composition & method & volume of the unit cell \\
\hline
ZnH12C2N6Cl4 (P-1, 50 atoms per cell, 295 K, diffraction) & experiment & 632.4 Å³, or 12.65 Å³ per atom \\
Tb (hcp (A3), P63/mmc, 2 atoms per cell) & experiment & 63.64 Å³, or 31.82 Å³ per atom \\
Sr(PdGe)2 (I4/mmm, Z = 2, powder XRD) & experiment & 197.4 Å³, or 19.74 Å³ per atom \\
YGaO3 (P63cm, 30 atoms per cell) & experiment & 370 Å³, or 12.33 Å³ per atom \\
Ce3Si2 (P4/mbm, Z = 2) & experiment & 264.6 Å³, or 26.46 Å³ per atom \\
LiF (Fm-3m, Z = 4) & experiment & 65.35 Å³, or 8.17 Å³ per atom \\
Fe2SiO4 (spinel, Fd-3m, 56 atoms per cell, single crystal, 658 K, X-ray diffraction) & experiment & 564.4 Å³, or 10.08 Å³ per atom \\
NiSe (NiAs type (β), P63/mmc, Z = 2, 293 K, Ni-rich phase boundary, cooled from 550 °C, X-ray powder diffraction) & experiment & 62.18 Å³, or 15.55 Å³ per atom \\
LiCu2P2 (I4/mmm, Z = 2, diffraction) & experiment & 144.3 Å³, or 14.43 Å³ per atom \\
LiVI2O8 (P21/c, Z = 4, 290 K, diffraction) & experiment & 631.7 Å³, or 13.16 Å³ per atom \\
TlMnF3 (Pm-3m, 5 atoms per cell, neutron powder diffraction) & experiment & 76.66 Å³, or 15.33 Å³ per atom \\
KTmS2 (R-3m, hexagonal axes, 12 atoms per cell, 293 K, diffraction) & experiment & 299 Å³, or 24.92 Å³ per atom \\
H7C6N (Pna21, Z = 4, 120 K, diffraction) & experiment & 527.9 Å³, or 9.43 Å³ per atom \\
SiO2 (α-cristobalite, P41212, 12 atoms per cell) & experiment & 169.3 Å³, or 14.11 Å³ per atom \\
YFe3 (PuNi3 type, R-3m, hexagonal axes, 36 atoms per cell) & experiment & 561.3 Å³, or 15.59 Å³ per atom \\
Ta2Ni (I4/mcm, Z = 4, diffraction) & experiment & 188.2 Å³, or 15.69 Å³ per atom \\
CoS2 (Pa-3, Z = 4, diffraction) & experiment & 179.4 Å³, or 14.95 Å³ per atom \\
MgNi2 (C36, P63/mmc, Z = 8) & experiment & 319.1 Å³, or 13.30 Å³ per atom \\
YAl2 (Cu2Mg type, Fd-3m, Z = 8) & experiment & 482.4 Å³, or 20.10 Å³ per atom \\
Pr(OH)3 (hexagonal, P63/m, Z = 2) & experiment & 136.1 Å³, or 9.72 Å³ per atom \\
NaCuO2 (C2/m, Z = 2, diffraction) & experiment & 91.6 Å³, or 11.45 Å³ per atom \\
BaNd2Mo4O16 (C2/c, Z = 4, diffraction) & experiment & 1323 Å³, or 14.38 Å³ per atom \\
Zr3InC2 (P63/mmc, 12 atoms per cell) & experiment & 197.1 Å³, or 16.42 Å³ per atom \\
Ag2HgI4 (I-4, Z = 2, 298 K, powder neutron diffraction) & experiment & 503.4 Å³, or 35.96 Å³ per atom \\
NH4H2PO4 (tetragonal, point group -42m, I-42d, Z = 4, single crystal, 293 K) & experiment & 424.5 Å³, or 8.84 Å³ per atom \\
DyGaO3 (Pnma, 20 atoms per cell, single crystal, 293 K, single-crystal X-ray diffraction) & experiment & 220 Å³, or 11.00 Å³ per atom \\
Al3Pd2 (δ, P-3m1, Z = 1) & experiment & 79.95 Å³, or 15.99 Å³ per atom \\
BaSnO3 (cubic, Pm-3m, Z = 1) & experiment & 69.78 Å³, or 13.96 Å³ per atom \\
K2BH3C2O7 (Pnma, Z = 4, 302 K, diffraction) & experiment & 727.6 Å³, or 12.13 Å³ per atom \\
H2CCl (Pnma, 32 atoms per cell, 160 K, diffraction) & experiment & 435.7 Å³, or 13.62 Å³ per atom \\
K2ReCl6 (K2PtCl6 type, Fm-3m, Z = 4) & experiment & 953.6 Å³, or 26.49 Å³ per atom \\
BPb6NO10 (Pmmn, 36 atoms per cell, 293 K, diffraction) & experiment & 613.1 Å³, or 17.03 Å³ per atom \\